Computed values

| compound | symmetry | case | method | remark | result | experiment |
|---|---|---|---|---|---|---|
| Fe3AlSi2 | P4/mmm, no. 123 | (110) facet, 5.8 Å thick layer | PBEsol+DMFT | - | γel 42.726 mJ/(mol K²) | - |
| CaPt4Bi | F-43m, no. 216 | - | r²SCAN | - | energy above the ground-state hull 82 meV atom⁻¹; cohesive energy (E_coh) 5.07 eV/atom; DOS(EF) 0.79 per eV per atom; bare linear specific-heat coefficient γb 11.16 mJ/(mol K²); mass per unit volume 15.16 g/cm³; formation energy per atom including spin-orbit coupling -0.497 eV/atom | - |
| Mg4NiAu2 | R-3m, no. 166 | - | r²SCAN | - | energy above the ground-state hull 31 meV atom⁻¹; cohesive energy (E_coh) 3.04 eV/atom; DOS(EF) 0.35 per eV per atom; bare linear specific-heat coefficient γb 5.74 mJ/(mol K²); mass per unit volume 7.25 g/cm³; formation energy per atom including spin-orbit coupling -0.441 eV/atom | - |
| Pb2CrO5 | C2/m, no. 12 | - | r²SCAN | - | vibrational entropy at 50 K 41.6 J/(mol K); vibrational entropy at 100 K 95.2 J/(mol K); vibrational entropy at 200 K 176.0 J/(mol K); vibrational entropy at 298 K 234.4 J/(mol K); vibrational entropy at 600 K 355.2 J/(mol K); vibrational entropy at 1000 K 452.0 J/(mol K) | - |
| Cr3Mn4 | I4/mmm, no. 139 | (001) facet, 9.7 Å thick layer | PBEsol+DMFT | - | γel 34.503 mJ/(mol K²) | - |
| Cu3Co9O16 | R3m | - | r2SCAN+U | - | energy above the ground-state hull 22 meV atom⁻¹; DOS(EF) 0.16 per eV per atom; bare linear specific-heat coefficient γb 10.6 mJ/(mol K²); mass per unit volume 6.13 g/cm³ | - |
| Ti2NbTe4 | C2/m, no. 12 | +2.25% (001) biaxial strain | PBEsol+DMFT | - | γel 39.333 mJ/(mol K²) | - |
| La2Rh4PdAs3 | P-4m2, no. 115 | - | r²SCAN | - | energy above the ground-state hull 62 meV atom⁻¹; cohesive energy (E_coh) 5.18 eV/atom; DOS(EF) 0.47 per eV per atom; bare linear specific-heat coefficient γb 11.0 mJ/(mol K²); mass per unit volume 9.13 g/cm³ | - |
| Ni2S3 | R-3, no. 148 | - | r²SCAN | - | energy above the ground-state hull 90 meV atom⁻¹; cohesive energy (E_coh) 4.01 eV/atom; DOS(EF) 0.31 per eV per atom; bare linear specific-heat coefficient γb 3.70 mJ/(mol K²); mass per unit volume 4.52 g/cm³ | - |
| YFeO4 | I4_1/amd, no. 141 | - | r2SCAN+U | - | heat capacity at 50 K and constant volume 18.6 J/(mol K); heat capacity at 100 K and constant volume 53.4 J/(mol K); heat capacity at 200 K and constant volume 94.2 J/(mol K); heat capacity at 298 K and constant volume 115.2 J/(mol K); heat capacity at 600 K and constant volume 138.6 J/(mol K); heat capacity at 1000 K and constant volume 145.2 J/(mol K) | - |
| RhSbTe | P2_13, no. 198 | - | r²SCAN | - | heat capacity at 50 K and constant volume 21.0 J/(mol K); heat capacity at 100 K and constant volume 49.8 J/(mol K); heat capacity at 200 K and constant volume 66.9 J/(mol K); heat capacity at 298 K and constant volume 71.1 J/(mol K); heat capacity at 600 K and constant volume 73.8 J/(mol K); heat capacity at 1000 K and constant volume 74.4 J/(mol K) | - |
| V4GeTe8 | F-43m, no. 216 | - | PBEsol+DMFT | - | γel 114.99 mJ/(mol K²) | - |
| Tl2MnF8 | P-1, no. 2 | - | r2SCAN+U | - | energy above the ground-state hull 85 meV atom⁻¹; DOS(EF) 0.06 per eV per atom; bare linear specific-heat coefficient γb 1.5 mJ/(mol K²); mass per unit volume 6.59 g/cm³; formation energy per atom including spin-orbit coupling -2.199 eV/atom | - |
| Ca(N3)2·2H2O | P2_1/c, no. 14 | - | r2SCAN+rVV10 | - | heat capacity at 50 K and constant volume 29 J/(mol K); heat capacity at 100 K and constant volume 83 J/(mol K); heat capacity at 200 K and constant volume 143 J/(mol K); heat capacity at 298 K and constant volume 178 J/(mol K); heat capacity at 600 K and constant volume 234 J/(mol K); heat capacity at 1000 K and constant volume 270 J/(mol K) | - |
| CaBe2N2 | P4/mbm, no. 127 | - | r2SCAN, harmonic | - | r2SCAN ratio of the top to the bottom of the first phonon gap (1 if gapless) 1; r2SCAN ZPE 98.5 meV atom⁻¹; r²SCAN-calculated S_vib at 298 K 69.0 J/(mol K) | - |
| CoCu2 | P2/m | - | PBEsol+DMFT | - | γel 41.76 mJ/(mol K²) | - |
| Co | P6/mmm, no. 191 | (0001) facet, 3.2 Å thick layer | PBEsol+DMFT | - | γel 49.97 mJ/(mol K²) | - |
| O3-NaCoO2 | R-3m | - | PBEsol | - | lowest zone-center optical phonon frequency (negative if imaginary) 197.7 cm-1; orientation-averaged linear thermal expansion coefficient αL(300 K) 10.16 ppm/°C; linear thermal expansion coefficient perpendicular to the c axis at 300 K 7.060 ppm/°C; c-axis coefficient of thermal expansion (CTE) at 300 K 16.37 ppm/°C; Grüneisen coefficient at a temperature of 300 K 1.365; heat capacity Cp at 300 K 75.48 J/(mol K) | linear thermal expansion coefficient = 17.1 10⁻⁶/K (O3-type layered, powder, along c, 300 K, temperature-dependent synchrotron XRD), linear thermal expansion coefficient = 9.8 10⁻⁶/K (O3-type layered, powder, in the basal plane, 300 K, temperature-dependent synchrotron XRD) |
| CdCrF6 | R-3 | - | r2SCAN+U | - | vibrational entropy at 50 K 24.8 J/(mol K); vibrational entropy at 100 K 66.4 J/(mol K); vibrational entropy at 200 K 144.0 J/(mol K); vibrational entropy at 298 K 205.6 J/(mol K); vibrational entropy at 600 K 331.2 J/(mol K); vibrational entropy at 1000 K 429.6 J/(mol K) | - |
| Zr5RuFe4 | P4/mmm, no. 123 | - | PBEsol+DMFT | - | γel 18.84 mJ/(mol K²) | - |
| LaNiTeO6 | C2, no. 5 | - | r2SCAN+U | - | vibrational entropy at 50 K 13.5 J/(mol K); vibrational entropy at 100 K 45.0 J/(mol K); vibrational entropy at 200 K 112.5 J/(mol K); vibrational entropy at 298 K 172.8 J/(mol K); vibrational entropy at 600 K 306.0 J/(mol K); vibrational entropy at 1000 K 414.9 J/(mol K) | - |
| SrFe5As3 | Cmcm, no. 63 | - | r²SCAN | - | energy above the ground-state hull 62 meV atom⁻¹; cohesive energy (E_coh) 4.07 eV/atom; DOS(EF) 0.30 per eV per atom; bare linear specific-heat coefficient γb 6.39 mJ/(mol K²); mass per unit volume 6.56 g/cm³ | - |
| Eu3InO | Pm-3m, no. 221 | - | a learned potential, quasi-harmonic to first order, at constant pressure, without any electrons' part, on a structure that the potential relaxed and DFT didn't | - | heat capacity at constant pressure at 300 K by a learned potential 123.0 J/(mol K) | - |
| amorphous Fe82B6Co6Zr6 | - | - | r²SCAN | a learned potential made the glass | vibrational entropy at 300 K 3.48 k_B per atom; ZPE 39.3 meV atom⁻¹ | - |